[PET-OMAD-S (machine-learned potential)] In5AlN6 [#156]: isotropic average of the lattice thermal conductivity tensor at 300 K = 44.84 W/m-K, lattice thermal conductivity perpendicular to the c axis at 300 K = 50.67 W/m-K, c-axis lattice thermal conductivity at 300 K = 33.19 W/m-K, average lattice thermal conductivity of the isotopically pure crystal at 300 K = 45.13 W/m-K
[BLYP] rock-salt lithium bromide (remark: of the electrons alone, at long wavelengths): refractive index = 1.80, birefringence magnitude = 0.000; vs lab value: refractive index 1.784 (NaCl type, at 589 nm, 291 K)
[r2SCAN] La2Rh3PtIn2 [#156]: calculated electronic band gap E_g with SOC included = 0.00 eV
[rVV10] C6H14Cl4CoSb2 [#14]: maximum local spin moment = 2.422 μB
[r2SCAN] wurtzite silicon carbide, temperature: 300, grain: 20: c-axis lattice thermal conductivity at 300 K from the Boltzmann transport equation with r2SCAN = 428.88 W/m-K; vs lab value: SiC (4H, P63mc): thermal conductivity 345 W/(m K) (single crystal, along c, 300 K, semi-insulating)
[TASK] Rb2PdSSe [#44]: calculated bandgap = 1.45 eV
[HSE06] LaLuIr4B4N2 [#65]: speed of sound (shear waves, polycrystal) = 2.840 km/s, θ_D from the mean sound velocity = 409.9 K
[HSE06] Na2In2SeS3 [#5]: calculated direct band gap = 2.83 eV, calculated electronic band gap E_g with SOC included = 2.82 eV; vs lab value: NaInS1.5Se0.5 (alloy, R-3m): band gap 2.89 eV (optical reflectance)
[r2SCAN+rVV10] Cs2CuCl7 [#139]: energy above hull (E_hull) = 0.0 meV/atom, cohesive energy (E_coh) = 2.79 eV per atom, crystallographic density D_x = 3.37 g/cc
[r2SCAN] Fe4Ni5 [#139]: energy width ΔE of the hyperbolic window = 0.00 eV, average interband dielectric loss factor ε″ over the 800–2500 nm band = 24
[an optimally tuned hybrid (PBE-based)] Bi2WO6 [C2/m]: tuned short-range Fock exchange fraction α = 17.4 %, mean-square spread of the Wannier orbital chosen for optimal tuning = 2.05 Å²
[r2SCAN+U+rVV10] Cs3Mo2I9 [#194]: mean atoms-in-molecules (AIM) charge on Cs = 0.84 e, mean atoms-in-molecules (AIM) charge on Mo = 1.23 e, mean atoms-in-molecules (AIM) charge on I = -0.55 e
[r2SCAN] RaTc2P2 [#139]: energy width ΔE of the hyperbolic window = 0.00 eV, average interband dielectric loss factor ε″ over the 800–2500 nm band = 18
[r2SCAN] LaPtGa [#62], neutral Ga vacancy, Ga-rich: formation energy of the unrelaxed defect = 1.99 eV, Δμ_tot = 0.0 μB
[r2SCAN+rVV10] PtSbPS4 [C2/m]: crystallographic density D_x = 4.89 g/cc, cohesive energy (E_coh) = 3.78 eV per atom
[HSE06] RhSbS [#198]: calculated bandgap = 1.50 eV